Calculated properties

Task: estimate the r2SCAN0 result for Mg₂Cd₂TeS₃ in Cm.
Answer: ΔH_mix relative to MgCdS₂ (Cm) and MgCdTe₂ (Cm) 34.90 meV per atom

Task: estimate the r²SCAN result for Sc₂NiPdGa₄ in Amm2.
Answer: intensity reflection coefficient at 450 nm 48 %, intensity reflection coefficient at 550 nm 51 %, intensity reflection coefficient at 633 nm 54 % and intensity reflection coefficient at 650 nm 54 %

Task: estimate the r²SCAN result for MnP-type RhGe (sheared by +0.75% between the [010] and [001] axes).
Answer: ⟨d_NN⟩ 2.475 Å, min. Rh–1NN distance 2.475 Å and longest Rh–neighbour distance in the first coordination sphere 2.556 Å

Task: estimate the PBEsol result for CaZn3SeTe3 in R3m (+0.8% biaxial strain in the (0001) plane).
Answer: minimum optical phonon frequency ω_min at the Γ point (imaginary modes negative) 19.22 cm⁻¹

Q: What does PBEsol give for FeB-type TiSi in Pnma (biaxially strained by -0.5% in the (001) plane) (remark: without LO-TO splitting)?
A: The highest Γ-point phonon frequency is 472 cm⁻¹.

Task: estimate the r2SCAN+rVV10 result for CaZnAsBr in R3̄m.
Answer: closest Zn–As contact distance 2.52 Å and closest Ca–Br contact distance 2.87 Å

Q: What does HISS give for FePtNi₁₄ in Amm2?
A: The electronic density of states near the Fermi level (within about 0.4 eV) is 0.223 states/eV per atom, the spin polarisation near the Fermi level is -6.81 % and the largest single-site spin moment (m_max) is 3.373 μ_B.

Task: estimate the r2SCAN+rVV10 result for Sr₅CaSe₆ in C2/m.
Answer: r.m.s. amplitude of vibration of selenium parallel to the a axis at 298 K 0.096 Å, square root of the b-axis mean-square displacement of Se at 298 K 0.095 Å and rms thermal displacement of Se atoms parallel to c at 298 K 0.096 Å

Task: estimate the r²SCAN result for MnRuGe in P6̄2m.
Answer: magnitude of C_Q(Ru) 39.9 MHz and frequency of the uppermost Ru NQR line 11.9 MHz

Task: estimate the r²SCAN result for TaV₅Si₂ in P4̄m2.
Answer: maximum local magnetic moment 0.24 μ_B, saturation magnetization 0.17 T, magnitude of the spin polarization at the Fermi level 36 % and energy change from FM to the most stable non-FM ordering 5 meV per magnetic atom

Q: What does r2SCAN+U give for Li₂Mg₃MnO₆ in C2/m?
A: The n-type DOS effective mass is 1.5 m_0, the effective density of states in the conduction band at 300 K is 4.8e+19 cm⁻³, the separation between the lowest conduction band and the next one of the same spin is 0.56 eV, the E_CBM(opposite spin) − E_CBM is 1.24 eV, the hole effective mass m_p* is 2.8 m_0 and the hole DOS effective mass is 5.1 m_0.

Q: What does GW (G0W0@HSE06) give for BaLaH₅ in C2/c?
A: The calculated E_g is 3.44 eV.

Q: What does r²SCAN give for V₃SiC in Pnma?
A: The optical absorption per unit volume of a small spherical particle in water between 400 and 700 nm is 14 μm²/μm³ and the optical absorption per unit volume of a small spherical particle in water between 700 and 1350 nm is 4.4 μm²/μm³.

Q: What does r2SCAN+U give for β-CoB₄O₇?
A: The atomic volume is 7.6 A^3/atom.

Task: estimate the r²SCAN result for Hf₃CrB₇ in Cmcm.
Answer: average Bader volume per Hf atom 12.0 Å³, average Bader volume per Cr atom 8.7 Å³ and average Bader volume per B atom 9.0 Å³

Q: What does r2SCAN+rVV10 give for a (0 0 1)-oriented surface of Rb₂CaSnO₄ in Pbcm?
A: The surface ionization energy (IE) calculated with a semilocal XC functional is 1.47 eV and the surface EA (semi-local DFT) is -1.86 eV.

Q: What does r2SCAN+rVV10 give for spinel Y2CdSe4 in Fd-3m?
A: The convex hull distance ΔE_hull is 3 meV per atom, the cohesive energy E_c is 4.74 eV per atom and the mass density is 5.05 g/cc.

Task: estimate the r²SCAN result for Mg2ZrIn4 in I4/mmm.
Answer: Drude plasma frequency 5.03 eV, root-mean-square Fermi velocity 9.53 ×10⁵ m/s, product of electrical resistivity ρ and carrier mean free path λ 19.0 ×10⁻¹⁶ Ω m², minimum unscreened plasma frequency 5.00 eV, maximum Drude plasma frequency 5.05 eV and resistivity × MFP along the best axis 18.8 ×10⁻¹⁶ Ω m²

Q: What does r2SCAN with HSE06 band edges give for Mg at the Sc position in Sc₃InS₆ in R3 (Wyckoff position 3a at (0, 0, 0), chemical potentials most favourable to the defect) (remark: further charges may be stable)?
A: The charge-state +3 formation energy (E_F at the VB maximum) is 0.10 eV, the charge-state +1 formation energy (E_F at the VB maximum) is 1.22 eV and the charge-state -1 formation energy (E_F at the VB maximum) is 1.44 eV.

Q: What does B3PW91 give for GaAl3P2Sb2 in R3m (+2.4% shear strain between [11-20] and [1-100])?
A: The calculated E_g is 0.80 eV.

Task: estimate the MS2 result for titanite-type CaSi2O5 in C2/c.
Answer: formation enthalpy -2.93 eV per atom
As measured, CaSi2O5 (P-1) has a formation enthalpy of -2483 kJ/mol (by high-temperature oxide melt calorimetry).

Q: What does r²SCAN give for MoPt in Pmma?
A: The atomic volume is 15.1 A^3/atom.

Q: What does r²SCAN give for FeRu₃Ga₁₂ in Amm2?
A: The atomic volume is 17.0 A^3/atom.

Q: What does r²SCAN give for the (11-22) surface of V3C in P6322?
A: The specific surface energy is 3.02 J m-2.

Task: estimate the LDA result for MgMn₅SSe₅ in Cm (remark: not the ground state).
Answer: electronic density of states near the Fermi level (within about 0.4 eV) 0.451 states/eV per atom, spin polarisation near the Fermi level -21.79 % and largest single-site spin moment (m_max) 4.175 μ_B

Q: What does r²SCAN give for MnFeCo₂Ir₂Ga₂ in P4̄m2?
A: The saturation magnetization is 1.07 T and the spin polarization at the Fermi level is 19 %.

Q: What does r2SCAN+U give for a (0 1 0)-oriented surface of Ba₅Mo₂O₁₀ in Cc (half a plane of Ba₄O₂ termination above O, from the bulk band edges)?
A: The surface electron affinity (EA) is 0.78 eV.

Task: estimate the r2SCAN+rVV10 result for SbPO₂F₆ in P1̄.
Answer: m_e* 0.99 m_0

Task: estimate the DD-RSH-CAM result for O at the F position in α-AlF₃ in R3̄c.
Answer: zero-phonon line energy E_ZPL for capture of a hole by the defect with charge -1 9.00 eV, reorganisation energy λ for hole capture by a centre of charge -1 2.09 eV, average vibrational quantum for hole capture by a center of charge -1 84 meV, lower bound on the electron–phonon coupling strength (Huang–Rhys S) for hole capture at defect charge -1 24.8, classical hole capture barrier (q = -1) 5.73 eV and emission peak energy for radiative hole capture in charge state -1 6.91 eV

Q: What does OFR2 give for a neutral Zr vacancy in ScZrSi in P6̄2m (27-site supercell, all Δμ = 0 relative to the elemental phases) (remark: doubtful: it includes the strain energy of another functional's geometry)?
A: The E_form is 2.71 eV.

Task: estimate the r²SCAN result for CaSn₂O₅ in P1̄ (for T = 600 K).
Answer: cubic anharmonic force as a percentage of the harmonic force at classical thermal displacements 22, percentage contribution of four-phonon processes to the scattering of heat-carrying phonons 29 and tunnelling contribution as a percentage of thermal conductivity 37

Q: What does r²SCAN give for Sr₂NiP₂ in C2/m?
A: The intensity reflection coefficient at 450 nm is 34 %, the intensity reflection coefficient at 550 nm is 35 %, the intensity reflection coefficient at 633 nm is 35 % and the intensity reflection coefficient at 650 nm is 35 %.